Calculated properties

- Pt2NiIn (P4/mmm): r2SCAN net magnetization 0.2 μB/atom
- In6PSb5 (Pmmm): HSE06 electronic density of states near the Fermi level (within about 0.4 eV) 0.468 states/eV per atom
- SrMgPd (P4/nmm): r2SCAN N(EF) 0.36 per eV per atom
- Mg2HfO4 (Fd-3m), negative charge carriers (e⁻): HSE06 + spin-orbit coupling 300 K Seebeck coefficient when doped to 1e+18 carriers per cubic centimeter -373 uV/K, 300 K Seebeck coefficient when doped to 1e+19 carriers per cubic centimeter -185 uV/K, 300 K Seebeck coefficient when doped to 1e+20 carriers per cubic centimeter -55 uV/K
- AgAlO2 (Pna21), Zn substituting for Al, 1 in 8: HISS theoretical largest spacing between adjacent energy levels near the Fermi level 1.492 eV, theoretical energy gap between occupied and unoccupied states 1.335 eV, net spin magnetisation per cell 1 μ_B, largest on-site spin moment 0.508 μ_B [experiment: undoped AgAlO2 (Pna21): band gap 2.95 eV (powder)]
- Pb2GdSbO6 (C2/m): r2SCAN theoretical minimum direct band gap 2.79 eV, theoretical Eg (with SOC) 2.34 eV
- LiScRhAs (F-43m): PET-MAD-S 1.6 (machine-learned potential) longitudinal wave velocity of the polycrystalline aggregate 5.169 km/s, shear sound speed (polycrystalline) 2.358 km/s, θD from elastic constants 321.9 K
- MnCu6Sn (Amm2): r2SCAN density of states at the Fermi level with spin-orbit coupling 0.29 per eV per atom